the RPA on the volume (on r²SCAN's orbitals) run on chalcopyrite GaAgSe2 finished: V0 (RPA) = 24.65 Å³/atom [expt.: volume = 24.42 Å³/atom (diffraction)]
the RPA on the volume (on r²SCAN's orbitals) run on HfSiO4 in I41/amd finished: V0 (RPA) = 10.72 Å³/atom [expt.: volume = 10.73 Å³/atom (diffraction)]
the RPA on the volume (on r²SCAN's orbitals) run on InAgTeSe in I2_12_12_1 finished: V0 (RPA) = 30.48 Å³/atom